orthorhombic MnTeO3 in Pnma was studied in r2SCAN+U, where its mean atomic volume equals 13.1 Å^3/atom.

orthorhombic LiInSiO4 in Pnma was studied in r2SCAN, where its mean atomic volume equals 11.0 Å^3/atom. In experiments on it, the volume is 11.02 Å³/atom (293 K, diffraction).

Within r2SCAN, WC-type MoN in P-6m2 is found to have a mean atomic volume of 10.1 Å^3/atom. In the lab, MoN (P63mc) shows a volume of 10.01 Å³/atom (diffraction).

Within r2SCAN, LiV4O4F in I4/mmm is found to have a mean atomic volume of 9.7 Å^3/atom.

NiAs-type NiS was studied in PET-OMAD-S (machine-learned potential), where its mean atomic volume equals 12.7 Å^3/atom. In the lab, it shows a volume of 13.71 Å³/atom (300 K, diffraction).

Within r2SCAN, hexagonal SrAl4S7 in P63 is found to have a mean atomic volume of 22.7 Å^3/atom.

CsFeTiO4 in C2 was studied in r2SCAN+U, where its mean atomic volume equals 19.2 Å^3/atom.

Within HSE06+D3, monoclinic Hg3Se2S in C2 is found to have a mean atomic volume of 24.3 Å^3/atom.

orthorhombic RaZrS3 in Cmc21 was studied in r2SCAN+rVV10, where its mean atomic volume equals 26.1 Å^3/atom.

Within PBEsol, sulvanite Cu3NbTe4 in P-43m is found to have a mean atomic volume of 25.2 Å^3/atom.

Within rSCAN, body-centered cubic K is found to have a mean atomic volume of 76.9 Å^3/atom. Experimentally, it has a volume of 75.62 Å³/atom (diffraction).

Within r2SCAN+rVV10, monoclinic TlLu5Se8 in C2/m is found to have a mean atomic volume of 27.6 Å^3/atom.